Calculated properties

formula, symmetry, system, method, remark, formation energy from the elements [eV/atom], experimental value
Ba2MgCd3Sb4, C222, -, DFT (PBEsol), -, -0.58, -
CrP₃O₉, Cc, -, HSE06 hybrid DFT, -, -2.29, -
Rb2Sc6Te9, P-62m, -, r2SCAN+rVV10, -, -1.44, -
TaMoB₂, Amm2, -, r2SCAN meta-GGA, -, -0.71, -
Mg2In, Immm, -, r2SCAN meta-GGA, -, -0.11, -
CrFeIr₂, Pmm2, "superlattice, 1/1 stacking", SevenNet-0 (machine-learned potential), -, -0.20, -
CaFeCoSiGe, P4mm, -, vdW-DF2, -, -0.39, -
Nb4V2B6C3, C2/m, -, r2SCAN meta-GGA, -, -0.64, -
Ti₂Ag, I4/mmm, -, DFT (PBEsol), -, -0.08, "formation enthalpy -6.901 kJ/mol (powder, direct synthesis calorimetry)"
Ba2Pt3, P-3m1, -, PET-OMat-S (machine-learned potential), -, -0.53, -
Na2LiSbS4, I-4, -, HSE06 hybrid DFT, doubtful: it includes the strain energy of another functional's geometry, -0.87, -
WMn₃Ni₁₂, Im3̄m, -, r2SCAN meta-GGA, -, -0.16, -
SrTaNiAs2, I-4m2, -, MACE-MPA-0 (machine-learned potential), -, -0.65, -
CaSnO₃, P4/mbm, -, DFT-LDA, -, -2.56, -
Rb₅AgSOTe, P4mm, -, r2SCAN+D3(BJ)-ATM, doubtful: it includes the strain energy of another functional's geometry, -1.08, -
BaCa₂PSb, P4mm, -, DFT (PBEsol), -, -1.03, -
NaCuZrSeS2, Cmcm, -, r2SCAN meta-GGA, -, -1.35, -
Mg2RhHg2, I4/mmm, -, r2SCAN meta-GGA, -, -0.31, -
K4TiVF10, C2/m, -, DFT (PBEsol), -, -3.03, -
LaScSe₂, R3m, -, PET-MAD-S 1.6 (machine-learned potential), -, -1.98, -
La2YbPdPt2Sn3, Amm2, -, r2SCAN meta-GGA, -, -1.07, -
marcasite-type OsP₂, -, -, r2SCANh, -, -0.67, formation enthalpy -31.5 kcal/mol (298 K)
AuInSn, P6₃mc, -, DFT (PBEsol), -, -0.15, -
KCa₂TcN₄, Pmn2₁, -, r2SCAN meta-GGA, -, -0.79, -
NaMgPuCl₆, P3̄1c, -, r2SCAN+U, -, -2.25, -
La₃MgFe₈, R3m, -, r2SCAN meta-GGA, -, 0.20, -
ZnMnGe₂O₆, C2/c, -, r2SCAN+U, -, -1.91, -
La₃B₂C₂As₂, C2/m, -, r2SCAN meta-GGA, -, -0.70, -
SiGeSe₂S₂, P2₁, "superlattice, 2/2 stacking", rVV10, -, -0.43, -
Sr₂NiNpS₅, Cmc2₁, -, r2SCAN meta-GGA, -, -1.81, -
TiIrGe, Pnma, -, SevenNet-l3i5 (machine-learned potential), -, -0.74, -
K₂CoI₅, I4mm, -, r2SCAN+U+rVV10, -, -0.85, -